Simulation summary

compound  space group  case  method  remark  heat of formation [eV per atom]  measured
CaHgPb  P6₃/mmc, #194  -  r2SCAN  -  -0.43  -
Pb5Si10C  P3m1  -  HSE06  doubtful: it includes the strain energy of another functional's geometry  0.45  -
Lu3HfTe4  R-3m  no spin  r²SCAN+rVV10  -  -1.01  -
Zr₂Pd₃Pt₃  Pmmm, #47  -  r2SCAN  -  -0.99  -
LaCu2As2O4Te2  C2/m  -  r2SCAN  -  -1.38  -
B20 PdGa  -  -  MACE-MPA-0 (a learned potential that was trained on PBE), at its own relaxed structure and not DFT's  -  -0.67  formation enthalpy -143 kJ/mol (by high-temperature direct synthesis calorimetry)
ZrOTe  P6₃mc, #186  -  HSE06+D3(BJ)  doubtful: it includes the strain energy of another functional's geometry  -2.13  -
Mg3Sc(AsO4)(SO4)3  P-4m2  -  r2SCAN  -  -2.15  -
Y₃Ag₈  C2/m, #12  -  MS0  doubtful: it includes the strain energy of another functional's geometry  -0.30  -
Mg₅PdAu₄  P4/mmm, #123  -  r2SCAN  -  -0.63  -
WIr  P2/m  -  PBEsol  -  -0.18  -
Li₇SbTe₂  Imm2, #44  -  r2SCAN  -  -0.99  -
Zr4Ti4SiGe3  I4mm  -  PBEsol  -  -0.82  -
CaAu₃Ga  I4mm, #107  -  r2SCAN  -  -0.55  -
LiMg₃HgAuAl₂O₈  P2/m, #10  -  r²SCAN+rVV10  -  -2.50  -
PdTiO₂  Cmcm, #63  -  r²SCAN+U  -  -2.34  -
TlLaTe2  R3m  -  r2SCAN  -  -1.33  -
Mo₅Ru  P3̄m1, #164  -  r²SCAN+rVV10  -  0.11  -
Rb₂PdPoO₆  P3̄m1, #164  -  r2SCAN  -  -1.01  -
Ti₂MoPd  P4/mmm, #123  -  revTPSS  -  -0.42  -
Li2CeBr6  P-31m  -  r²SCAN+rVV10  -  -1.75  -
NiHfF₆  R3̄, #148  -  r²SCAN+U  -  -3.41  -
Y₄Pt₃Cu  Pm, #6  -  r2SCAN  -  -1.10  -
CuMnZrS₄  Imma, #74  -  r2SCAN  -  -1.17  -
Zr5Au3S  P63/mcm  -  r2SCAN  -  -0.83  -
calcite-type aluminum orthoborate  -  -  r2SCAN  -  -2.96  -
SrGe₂VO₆  Pbcn, #60  -  r²SCAN+U  -  -2.32  -
HfTiS₄  C2/c, #15  -  SOGGA  doubtful: it includes the strain energy of another functional's geometry  -1.43  -
PbMgSSe  R-3m  -  SCAN+rVV10  doubtful: it includes the strain energy of another functional's geometry  -1.02  -
MnPt₂Al  Cmmm, #65  -  RPA@PBEsol  not the ground state; doubtful: it includes the strain energy of another functional's geometry  -0.79  -
SiTeS  I2₁2₁2₁, #24  -  RPA@r²SCAN  -  -0.43  -
Zr₂PtSi₂Ge  Pmn2₁, #31  -  r2SCAN  -  -0.83  -